DFT results

Cs2MgSn3Se8 (P212121) (on the r2SCAN+rVV10 structure) was studied in HSE, where its calculated band gap equals 2.14 eV. When it is measured, the band gap is 1.92 eV (orthorhombic).

Within optPBE-vdW, monoclinic BiO₂TeY (P2₁/m, monoclinic) (fixed LaBiO₂Te cell) is found to have a calculated band gap of 1.18 eV.

monoclinic Ag₅Ir₂ (C2/m, monoclinic) was studied in HSE, where its calculated band gap equals 0.00 eV.

hexagonal GaP was studied in HSE, where its calculated band gap equals 2.17 eV. When GaP (wurtzite, P63mc) is measured, the band gap is 2.13 eV (nanostructure, 4 K).

Within r²SCAN, triclinic Co₂CuVZr₂ (P1̄, triclinic) is found to have a calculated band gap of 0.00 eV.

Within HSE03, InO₄V-I is found to have a calculated band gap of 4.26 eV.

triclinic Gd₄I₂₀La₉Na₃Ru₄ (P1, triclinic) was studied in HSE, where its calculated band gap equals 0.52 eV.

orthorhombic Ca₂HgSb₂ (Cmc2₁, orthorhombic) was studied in HSE, where its calculated band gap equals 0.56 eV.

cubic Cl₆K₂LiTl (Fm3̄m, cubic) was studied in HSE, where its calculated band gap equals 2.95 eV.

monoclinic Fe₃PdSb₈ (P2/m, monoclinic) was studied in HSE, where its calculated band gap equals 0.00 eV.

Within r2SCAN+U, monoclinic Ba₅Fe₄La₂O₁₅Sr (Cc, monoclinic) is found to have a calculated band gap of 2.85 eV.

orthorhombic MgO₅Ti₂ (Cmc2₁, orthorhombic) was studied in HSE, where its calculated band gap equals 4.49 eV. Experimentally, MgO5Ti2 (Cmcm) has a band gap of 3.6 eV (298 K).

Within HSE, monoclinic BiF₈Rb₂Sb (P2₁, monoclinic) is found to have a calculated band gap of 5.36 eV.

Within evGW@r2SCAN, trigonal Si₃Sn (P3m1, trigonal) (-2% axial strain in the [0001] direction) is found to have a calculated band gap of 0.62 eV.

Within HSE, thortveitite-type Lu₂O₇Si₂ is found to have a calculated band gap of 6.55 eV. Measurements on it find an optical gap of 7.15 eV (10 K, exciton peak in synchrotron VUV luminescence excitation).

ferberite (FeO₄W) (P2/c, monoclinic) was studied in r2SCAN0, where its calculated band gap equals 3.30 eV.